r²SCAN gives Al1 Bi1 O3 (space group #38) a cell volume per atom of 11.2 Å³ per atom.
HSE06 gives Ca1 Mg2 (space group #194) a cell volume per atom of 28.5 Å³ per atom. As measured, it has a volume of 28.62 Å³/atom (diffraction).
r²SCAN+rVV10 gives BaAgBi (space group P-6m2) an average volume of barium atoms by Bader partitioning of 29.7 Å³, an average volume of silver atoms by Bader partitioning of 28.8 Å³ and an average volume of bismuth atoms by Bader partitioning of 40.9 Å³.
r²SCAN gives Ba2 Ga5 Pd3 (space group #72) an unscreened free-carrier plasma energy ħω_p of 2.93 eV, an unscreened plasma energy (minimum over polarisation directions) of 2.24 eV, a lowest plasmon energy of 11.67 eV, a plasmonic quality factor −ε_1/ε_2 at 633 nm of 0.63, a solar-weighted absorptance of an optically thick sample of 36 % and a fraction of daylight transmitted by a 10-nm-thick film of 36 %.
HSE06 predicts that β-silver aluminate has a static dielectric constant ε_0 of 8.8.
r²SCAN+rVV10 gives Cu1 P1 S3 (space group #12) an avg. Bader charge (Cu) of 0.74 e, an avg. Bader charge (P) of 1.33 e and an avg. Bader charge (S) of -0.69 e.
PBEsol gives Al3 Cu4 W1 (space group #139) (remark: without LO-TO splitting) a highest-frequency Γ mode without LO–TO splitting of 370 cm^-1.
TM predicts that a neutral Mg vacancy (next to 2 Cu, 1 Ir, 5 La and 4 Mg) in Cu1 Ir1 La2 Mg4 (space group #38) (simulation box of 24 atoms) has a DOS near E_F (about ±0.4 eV) of 0.648 states/eV per atom.